Simulation summary

MACE-MPA-0 (machine-learned potential) predicts that AlGa5N4As2 (P3m1) has a formation enthalpy of -0.02 eV per atom.

HSE06 gives molybdenum diselenide (MoSe2) (C2/m) (remark: doubtful: it includes the strain energy of another functional's geometry) a formation enthalpy of -0.62 eV per atom. Experimentally, MoSe2 (P63/mmc) has a formation enthalpy of -234.2 kJ/mol, or -0.8091 eV/atom (powder, 298.15 K, fluorine-combustion calorimetry).

r²SCAN predicts that Pd2CaSiP (I4mm) has a formation enthalpy of -0.91 eV per atom.

r2SCAN+U gives the yttrium americium titanium oxide YAm3Ti4O12 (P1) a formation enthalpy of -3.40 eV per atom.

r2SCAN+D3(BJ) gives W3NbS7Se (P3m1) a formation enthalpy of -0.99 eV per atom.

r2SCAN+rVV10 gives GaBi (Cmcm) a formation enthalpy of 0.14 eV per atom.

r2SCAN+rVV10 gives intermetallic ZrBi2 (I4/mcm) a formation enthalpy of -0.38 eV per atom.

r²SCAN gives CdThAsN (R-3m) a formation enthalpy of -1.23 eV per atom.

r²SCAN gives the yttrium copper oxide YCu3O6 (I41/a) a formation enthalpy of -1.42 eV per atom.

PBE0 predicts that the thallium magnesium osmium oxide TlMg2OsO6 (C2) has a formation enthalpy of -1.61 eV per atom.

GGA-PBEsol gives intermetallic CaAu2In2 (I4/mmm) a formation enthalpy of -0.49 eV per atom.

r²SCAN predicts that intermetallic SrLi2Ag (Cmcm) has a formation enthalpy of -0.14 eV per atom.

r²SCAN gives the lanthanum scandium aluminum oxide La3ScAl4O12 (Im-3m) a formation enthalpy of -3.55 eV per atom.

HSE06 gives NiAg2GeSe4 (Pmn21) (remark: doubtful: it relaxed to a cell whose proportions differ from the given one's by over 8%) a formation enthalpy of -0.19 eV per atom.

r²SCAN predicts that germanium carbide (GeC) (R3m) has a formation enthalpy of 0.31 eV per atom.

r2SCAN+U predicts that CsCdPuCl6 (Imma) has a formation enthalpy of -2.01 eV per atom.

PBEsol+D3 gives AlZnPO (Pca21) (remark: doubtful: it includes the strain energy of another functional's geometry) a formation enthalpy of -1.08 eV per atom.

r²SCAN predicts that the lanthanum rhodium gallium germanide La2Rh4GaGe3 (P-4m2) has a formation enthalpy of -0.94 eV per atom.

r²SCAN predicts that intermetallic SrFe2Sn2 (Pmmn) has a formation enthalpy of -0.11 eV per atom.

r2SCAN+rVV10 predicts that ordered CdS0.5Se0.5 (Pmmn) (remark: doubtful: it includes the strain energy of another functional's geometry) has a formation enthalpy of -0.70 eV per atom.

r2SCAN+rVV10 gives the potassium holmium scandium telluride K2HoScTe4 (P2/m) a formation enthalpy of -1.56 eV per atom.

r²SCAN gives GdNbSiN4 (Pna21) a formation enthalpy of -1.34 eV per atom.

r²SCAN predicts that the zirconium nitride Zr3N (Pnma) has a formation enthalpy of -1.01 eV per atom.

LAK gives intermetallic Rh2CoAl3 (P4/mmm) (remark: doubtful: it includes the strain energy of another functional's geometry) a formation enthalpy of -0.89 eV per atom.